Simulation summary

crystal  space group  system  method  remark  mean electron effective mass [electron masses]  lab value
rutile SnO2  P42/mnm  -  DFT-PBEsol  -  0.17  electron mass 0.3 m_e (density-of-states)
YScGaN$_{3}$  P3m1, No. 156  -  DFT-PBE  -  0.36  -
FeAsS  P2$_{1}$/c, No. 14  +2% biaxial strain in (100), no Poisson relaxation  DFT-PBE  doubtful  2.99  -
GeSiC$_{2}$  P-4m2, No. 115  uniaxial strain ε = +1% along [001]  mBJ+SOC  -  0.33  -
cristobalite-type BAsO$_{4}$  -  -  DFT-PBEsol  -  0.69  -
InGa$_{2}$AlAs$_{4}$  Pm, No. 6  -  DFT (LDA)  -  0.02  -
zinc-blende CdTe  F-43m  +1% biaxial strain in the (001) plane  mBJ  -  0.14  unstrained CdTe (F-43m): electron mass 0.096 m_e (298 K, density-of-states)
TaVNb$_{2}$O$_{10}$  Cm, No. 8  -  DFT-PBEsol  doubtful  0.59  -
BeZnS2  P-4m2  -3.6% uniaxial strain along [001], other dimensions held  LDA (VWN)  -  0.58  -
zinc-blende AlP  -  -  DFT (LDA)  -  0.31  -
zinc-blende ZnS  F-43m  -  rSCAN  -  0.20  electron mass 0.2 m_e (infrared cyclotron resonance in pulsed fields)
zinc-blende ZnSe  F-43m  +2.25% biaxial strain in the (001) plane  DFT-PBE  -  0.10  unstrained ZnSe (F-43m): electron mass 0.145 m_e (single crystal, polaron mass, cyclotron resonance)
rock-salt NaBr  -  under 4 GPa  DFT-r2SCAN  -  0.31  -
cuprite Cu$_{2}$O  -  under 16 GPa  DFT (LDA)  -  0.89  Cu2O (Pn-3m) at ambient pressure: electron mass 0.99 m_e
LaRbS2  R-3m  at the lattice parameters of KLaS2  DFT (LDA)  -  0.55  -
Al$_{3}$P$_{2}$N  Imm2, No. 44  -  DFT-PBEsol  doubtful: the gap is so narrow that the bands may be inverted  0.34  -